When RuSn2 (I4/mcm) is measured, a = 6.389, c = 5.693 Å (diffraction). With r2SCAN, we obtain for RuSn2 [I4/mcm] a cell length a of 6.382 angstrom, a lattice parameter c of 5.767 angstrom, a density of 9.571 g/cm3, a ⟨dNN⟩ of 2.789 angstrom and an average distance between Ru and its 10 nearest neighbours of 2.808 angstrom.
With HSE06, we obtain for ordered Mg1.5Zn0.5PbS2Se [P1] (ε_biax = -1.5% in the (001) plane) a theoretical smallest valence-to-conduction band gap at the same k-point of 2.648 eV, a strain energy of 1.841 meV atom⁻¹ and a ⟨σ∥⟩ (tension positive) of -0.700 GPa.